First-principles data

* CaMgVI6 (space group P312), +2% biaxial strain in the (0001) plane, other dimensions held: r2SCAN+rVV10 highest spin moment of any atom 2.663 μB
* AmCl3 (space group P6_3/m): HSE03 highest spin moment of any atom 5.786 μB
* FeNiF6 (space group R-3): MVS highest spin moment of any atom 4.008 μB
* Na4MoN2O2 (space group P-1), F_{O} (4-fold site), 1 in 8: r2SCAN+D3(BJ)-ATM (remark: doubtful: differences from other cells or methods may come from unequal k-meshes, smearings or other settings) highest spin moment of any atom 0.305 μB
* MnPdO4 (space group P-1): HSE06 highest spin moment of any atom 2.809 μB
* ordered Ba0.5Sr0.5Co2O4 (space group P-3), -3% uniaxial strain along [0001]: r2SCAN highest spin moment of any atom 2.561 μB
* AgFeO2 (space group P63/mmc), spins up-up-down-down: PBEsol highest spin moment of any atom 1.066 μB, total energy with respect to the ferromagnetically initialised state 9.357 meV per Fe atom, density of states N(E) averaged over approximately E_F ± 0.4 eV 0.682 states/eV per atom
* Fe2Te3O12 (space group P2_1/c): HSE06 (remark: not the ground state) highest spin moment of any atom 4.212 μB
* NiTaO4 (110) surface (space group I4_1md), 11.6 Å film: PBEsol+U highest spin moment of any atom 1.083 μB
* CsVI3 (space group P6_3/mmc): r2SCAN (remark: not the ground state) highest spin moment of any atom 2.796 μB; vs observed: ordered moment = 1.64 μB (for V, neutron diffraction)
* UCoAl (space group P-62m), +0.75% biaxial strain in the (0001) plane: r2SCAN (remark: doubtful: a reported test of magnetic order or of stability may not show what is said of it) highest spin moment of any atom 1.837 μB
* SrCr2F6 (space group P-31m): r2SCAN highest spin moment of any atom 3.451 μB
* Li2NiO2, (0001) film, about 10 Å thick, with Ag for the outermost Li: LDA+U highest spin moment of any atom 1.689 μB
* rhodochrosite (MnCO3) (space group R-3c), -2% uniaxial strain along [0001]: LDA highest spin moment of any atom 4.498 μB; vs observed: unstrained MnCO3 (calcite, R-3c): ordered moment = 5 μB (for Mn)
* wolframite-type NiMoO4: HSE06 highest spin moment of any atom 1.715 μB, median optical transition energy 6.804 eV; vs observed: NiMoO4 (C2/m): ordered moment = 1.62 μB (for Ni, 1.5 K, neutron powder diffraction)
* BaCrF6 (space group R-3m), spins alternating (0001) planes: r2SCAN highest spin moment of any atom 1.995 μB, energy relative to the FM-initialized state 39.29 meV per Cr atom